First-principles data

compound & symmetry & system & method & remark & result & experiment \\
\hline
TiSi2C3 & P63mc & +1% uniaxial strain along [0001] & PET-MAD-S 1.6 (machine-learned potential) & - & direction-averaged lattice contribution to the thermal conductivity at 300 K 155.8 W/(m·K); basal-plane (⊥ c) lattice thermal conductivity at T = 300 K 191.0 W/(m·K); c-axis lattice thermal conductivity at 300 K 85.43 W/(m·K); directionally averaged lattice thermal conductivity at 300 K without isotope scattering 177.8 W/(m·K) & - \\
zinc-blende ZnS & F-43m & - & PET-OMat-S+D3(BJ) (machine-learned potential) & - & direction-averaged lattice contribution to the thermal conductivity at 300 K 42.58 W/(m·K); directionally averaged lattice thermal conductivity at 300 K without isotope scattering 50.40 W/(m·K) & thermal conductivity = 27 W/(m K) (300 K) \\
hexagonal Mg4Te3Se & P63mc, no. 186 & - & PET-OMat-S (machine-learned potential) & - & direction-averaged lattice contribution to the thermal conductivity at 300 K 7.258 W/(m·K); basal-plane (⊥ c) lattice thermal conductivity at T = 300 K 6.729 W/(m·K); c-axis lattice thermal conductivity at 300 K 8.315 W/(m·K); directionally averaged lattice thermal conductivity at 300 K without isotope scattering 7.515 W/(m·K) & - \\
half-Heusler BiNiY & - & at 2 GPa & PET-MAD-S 1.6 (machine-learned potential) & - & direction-averaged lattice contribution to the thermal conductivity at 300 K 7.649 W/(m·K); directionally averaged lattice thermal conductivity at 300 K without isotope scattering 7.725 W/(m·K) & - \\
cubic Cd4Te3S & P-43m, no. 215 & - & DFT-PBEsol & - & direction-averaged lattice contribution to the thermal conductivity at 300 K 3.676 W/(m·K); directionally averaged lattice thermal conductivity at 300 K without isotope scattering 3.717 W/(m·K) & - \\
cubic SrF2 & - & - & DFT-r2SCAN & doubtful & direction-averaged lattice contribution to the thermal conductivity at 300 K 10.06 W/(m·K); directionally averaged lattice thermal conductivity at 300 K without isotope scattering 10.07 W/(m·K) & thermal conductivity = 8.3 W/(m K) (cubic, single crystal, 300 K) \\
calcite CaCO3 & R-3c & +2.25% biaxial strain in the (10-10) plane & PET-MAD-S 1.6 (machine-learned potential) & - & direction-averaged lattice contribution to the thermal conductivity at 300 K 3.414 W/(m·K); basal-plane (⊥ c) lattice thermal conductivity at T = 300 K 3.346 W/(m·K); c-axis lattice thermal conductivity at 300 K 3.551 W/(m·K); directionally averaged lattice thermal conductivity at 300 K without isotope scattering 3.437 W/(m·K) & unstrained CaCO3 (R-3c): thermal conductivity = 0.046 W/(cm K) (single crystal, in the basal plane, at 273 or 293 K); unstrained CaCO3 (calcite, R-3c): thermal conductivity = 3.6 W/(m K), thermal conductivity = 3.4 W/(m K) (single crystal, along c, 323 K) \\
trigonal AsNO & P32, no. 145 & - & PET-OMat-S+D3(BJ) (machine-learned potential) & - & direction-averaged lattice contribution to the thermal conductivity at 300 K 10.85 W/(m·K); basal-plane (⊥ c) lattice thermal conductivity at T = 300 K 8.643 W/(m·K); c-axis lattice thermal conductivity at 300 K 15.26 W/(m·K); directionally averaged lattice thermal conductivity at 300 K without isotope scattering 10.86 W/(m·K) & - \\
Cd3HgSe4 & P-43m & - & DFT-r2SCAN & doubtful & direction-averaged lattice contribution to the thermal conductivity at 300 K 1.981 W/(m·K); directionally averaged lattice thermal conductivity at 300 K without isotope scattering 1.997 W/(m·K) & - \\
monoclinic BaSr5O6 & C2/m, no. 12 & - & DFT-r2SCAN & doubtful: two programs disagree under PBEsol & direction-averaged lattice contribution to the thermal conductivity at 300 K 4.836 W/(m·K); directionally averaged lattice thermal conductivity at 300 K without isotope scattering 4.844 W/(m·K) & - \\
scheelite-type VYO4 & - & - & PET-OMAD-S (machine-learned potential) & - & direction-averaged lattice contribution to the thermal conductivity at 300 K 6.560 W/(m·K); basal-plane (⊥ c) lattice thermal conductivity at T = 300 K 7.183 W/(m·K); c-axis lattice thermal conductivity at 300 K 5.315 W/(m·K); directionally averaged lattice thermal conductivity at 300 K without isotope scattering 6.564 W/(m·K) & VYO4 (I41/amd): thermal conductivity = 9.5 W/(m K) (single crystal, along c, undoped, approximate literature average), thermal conductivity = 8.9 W/(m K) (in the basal plane, 295 K, quasi-one-dimensional flash method), thermal conductivity = 12.1 W/(m K) (along c, 295 K, quasi-one-dimensional flash method) \\
In2SbBi & P-4m2 & - & DFT-PBEsol & doubtful: two programs disagree under PBEsol & direction-averaged lattice contribution to the thermal conductivity at 300 K 4.510 W/(m·K); c-axis lattice thermal conductivity at 300 K 4.355 W/(m·K); directionally averaged lattice thermal conductivity at 300 K without isotope scattering 4.516 W/(m·K) & - \\
tetragonal Al3P2As & P-4m2, no. 115 & at 4 GPa & PET-OMat-S+D3(BJ) (machine-learned potential) & - & direction-averaged lattice contribution to the thermal conductivity at 300 K 32.53 W/(m·K); basal-plane (⊥ c) lattice thermal conductivity at T = 300 K 37.52 W/(m·K); c-axis lattice thermal conductivity at 300 K 22.53 W/(m·K); directionally averaged lattice thermal conductivity at 300 K without isotope scattering 32.53 W/(m·K) & - \\
tetragonal Al2SbAs & P-4m2, no. 115 & 3 + 3 superlattice & DFT-r2SCAN & - & direction-averaged lattice contribution to the thermal conductivity at 300 K 33.00 W/(m·K); basal-plane (⊥ c) lattice thermal conductivity at T = 300 K 39.09 W/(m·K); c-axis lattice thermal conductivity at 300 K 20.80 W/(m·K); directionally averaged lattice thermal conductivity at 300 K without isotope scattering 33.62 W/(m·K) & - \\